Calculated properties

With r²SCAN+rVV10, we obtain for PbI₂ [P2₁/c] a V/N of 39.8 Å³/atom. When PbI2 (R-3m) is measured, the volume is 41.84 Å³/atom (diffraction).